{"compound": "Mg4Zn2STe5", "space_group": "No. 156", "method": "optB88-vdW", "calculated electronic band gap [eV]": 0.00}
{"compound": "Bi2Se", "space_group": "No. 164", "method": "r2SCAN+rVV10", "calculated electronic band gap [eV]": 0.00}
{"compound": "RbTaF6", "space_group": "Fm-3m", "method": "r2SCANh", "calculated electronic band gap [eV]": 8.29}
{"compound": "Rb2ScNpSe4", "space_group": "No. 10", "method": "r2SCAN+rVV10", "calculated electronic band gap [eV]": 0.54}
{"compound": "InSc3N3Sb", "space_group": "No. 156", "method": "rev-vdW-DF2", "calculated electronic band gap [eV]": 0.00}
{"compound": "Sr2CaNpO6", "space_group": "P21/c", "method": "r²SCAN", "calculated electronic band gap [eV]": 2.25}
{"compound": "CsKPbF6", "space_group": "No. 156", "system": "-2% (0001) biaxial strain", "method": "DD-RSH-CAM", "calculated electronic band gap [eV]": 9.16}
{"compound": "Ba2BeSb2", "space_group": "Ibam", "method": "HSE", "calculated electronic band gap [eV]": 0.90}
{"compound": "BaGd2PdO5", "space_group": "No. 127", "method": "HSE", "calculated electronic band gap [eV]": 3.95}
{"compound": "ZrHfAg", "space_group": "No. 129", "system": "lattice fixed to that of ZrTaAg", "method": "HISS+SOC", "calculated electronic band gap [eV]": 0.00}
{"compound": "MgHfN2", "space_group": "I41/amd", "method": "HSE", "calculated electronic band gap [eV]": 1.78}
{"compound": "Tb3CuSnSe7", "space_group": "P63", "method": "HSE", "remark": "4f levels left out", "calculated electronic band gap [eV]": 1.93}
{"compound": "tetradymite-type Sb2SeTe2", "space_group": "No. 166", "system": "+2.25% [1-100]/[0001] shear strain", "method": "evGW0@r2SCAN", "calculated electronic band gap [eV]": 0.31, "observed": "unstrained Sb2SeTe2 (R-3m): band gap = 0.34 eV (296 K, optical transmission)"}
{"compound": "CrSb3(PO4)6", "space_group": "R3", "method": "HSE", "calculated electronic band gap [eV]": 4.10}
{"compound": "Ba3SrTc2N6", "space_group": "No. 164", "method": "HSE", "calculated electronic band gap [eV]": 2.52}
{"compound": "Na6MgSn2", "space_group": "C2/m", "method": "HSE", "calculated electronic band gap [eV]": 0.00}
{"compound": "Na2LaScSeS3", "space_group": "No. 6", "system": "+2% (010) biaxial strain", "method": "vdW-DF3-opt2", "calculated electronic band gap [eV]": 1.81}
{"compound": "K5AgO2Po", "space_group": "No. 123", "method": "r²SCAN", "calculated electronic band gap [eV]": 1.69}
{"compound": "KCs2P", "space_group": "No. 225", "method": "HSE", "calculated electronic band gap [eV]": 0.93}
{"compound": "ZnPdO3", "space_group": "No. 148", "method": "HSE", "calculated electronic band gap [eV]": 2.79}
{"compound": "LaSbO4", "space_group": "C2/c", "system": "on the lattice of LaBiO4", "method": "DD-r2SCANH", "calculated electronic band gap [eV]": 4.77}
{"compound": "CdIn4P4S", "space_group": "No. 160", "system": "+1% (0001) biaxial strain", "method": "HSE", "calculated electronic band gap [eV]": 1.30}
{"compound": "K2Ag2SnSe4", "space_group": "No. 13", "method": "r²SCAN", "calculated electronic band gap [eV]": 1.28, "observed": "K2Ag2SnSe4 (monoclinic): band gap = 1.8 eV (single crystal)"}
{"compound": "Ti5Pb", "space_group": "No. 65", "system": "+1% (001) biaxial strain, out-of-plane dimension fixed", "method": "GGA-PBEsol", "calculated electronic band gap [eV]": 0.00}
{"compound": "tetragonal YSi2", "method": "N12", "calculated electronic band gap [eV]": 0.00, "observed": "YSi2 (phase not stated): band gap = 0 eV (metallic, no gap)"}
{"compound": "CdSbO2F", "space_group": "No. 11", "system": "-0.5% (100) biaxial strain", "method": "HSE06+D3(BJ)", "calculated electronic band gap [eV]": 3.13}
{"compound": "Th2SiH2S", "space_group": "P-3m1", "method": "r²SCAN", "calculated electronic band gap [eV]": 0.32}
{"compound": "LiNbO3-type MgGeO3", "method": "HSE", "calculated electronic band gap [eV]": 4.73, "observed": "MgGeO3 (Pbca): optical gap = 5.68 eV (polycrystal, 295 K, diffuse reflectance)"}
{"compound": "Ni(O2)F", "space_group": "No. 20", "method": "HSE", "calculated electronic band gap [eV]": 0.00}
{"compound": "Cd2Mg3S3Se2", "space_group": "No. 44", "method": "HSE", "calculated electronic band gap [eV]": 2.80}
{"compound": "CsTaNiS3", "space_group": "No. 11", "method": "HSE", "calculated electronic band gap [eV]": 0.00}
{"compound": "TlSe-type InGaSe2", "system": "(100) surface plane, thickness t = 8.1 Å", "method": "HISS", "calculated electronic band gap [eV]": 0.00}